BaCu2Sb2 in C2/m by r2SCAN => real relative permittivity (n² − k²) at 633 nm 3.3, dielectric loss factor ε″ at 633 nm wavelength 14
I2OTa in C2/m by r2SCAN+rVV10 => hydrostatic pressure coefficient of the energy gap -14.3 meV/GPa, theoretical slope of Eg versus the natural logarithm of volume 0.37 eV, theoretical hydrostatic deformation potential of the lowest direct gap (dE/d ln V) 0.04 eV, modulus of hydrostatic compression 26.0 GPa
Ca5Se4Te in I4/m by HSE06 => length of lattice vector a 9.538 Å, c lattice constant 6.051 Å, theoretical density 3.885 g cm⁻³, mean distance to the closest neighbouring atom 2.947 Å
InPd5Si in P4/mmm by r2SCAN => plasma frequency 5.34 eV, Fermi velocity vF (rms) 8.00 ×10⁵ m/s, resistivity–mean free path product (ρλ) 14.4 ×10⁻¹⁶ Ω m², ħω_p,min 5.28 eV, Drude plasma energy (maximum over directions) 5.48 eV, ρλ along the most favorable axis 12.8 ×10⁻¹⁶ Ω m²
AlLa16Mg3Ni4 in R3m by r2SCAN => atomic volume 29.9 Å³/atom
I3KO13V2 in Ima2 by HSE06 => atomic volume 15.5 Å³/atom; vs observed: volume 15.30 Å³/atom (293 K, diffraction)
In2O5W2 in C2/m by r2SCAN => magnetic moment 0.02 Bohr magnetons per atom
NbMo5 in Cmmm by r2SCAN => atomic volume 16.0 Å³/atom